{"compound": "Pt7Ni4", "space_group": "P-1", "method": "PBEsol+DMFT", "linear specific heat coefficient γ [mJ/(mol K²)]": 81.95}
{"compound": "NaLaNiCuAs2", "space_group": "P-6m2, no. 187", "system": "2:2 superlattice", "method": "PBEsol+DMFT", "linear specific heat coefficient γ [mJ/(mol K²)]": 5.430}
{"compound": "Ti2Au", "space_group": "I4/mmm, no. 139", "method": "PBEsol+DMFT", "linear specific heat coefficient γ [mJ/(mol K²)]": 3.291}
{"compound": "1T-PdSe2", "space_group": "P-3m1, no. 164", "system": "under 2 GPa", "method": "PBEsol+DMFT", "linear specific heat coefficient γ [mJ/(mol K²)]": 3.081}
{"compound": "HfNbZn2", "space_group": "Fm-3m, no. 225", "method": "PBEsol+DMFT", "linear specific heat coefficient γ [mJ/(mol K²)]": 14.576}
{"compound": "MnSi2(001) slab", "space_group": "I4/mmm, no. 139", "system": "14.6-Å-thick slab", "method": "PBEsol+DMFT", "linear specific heat coefficient γ [mJ/(mol K²)]": 21.195}
{"compound": "Ti3CN2(001) slab", "space_group": "P4/nmm, no. 129", "system": "12.7-Å-thick slab", "method": "PBEsol+DMFT", "linear specific heat coefficient γ [mJ/(mol K²)]": 5.844}
{"compound": "C54-TiSi2", "system": "uniaxial ε_[001] = +2.4%, ε_⊥ = 0", "method": "PBEsol+DMFT", "linear specific heat coefficient γ [mJ/(mol K²)]": 3.048, "experiment": "TiSi2 (Fddd): Sommerfeld coefficient 3.36 mJ/(mol K²) (from 1.6 to 22 K, from the heat capacity, on a single crystal)"}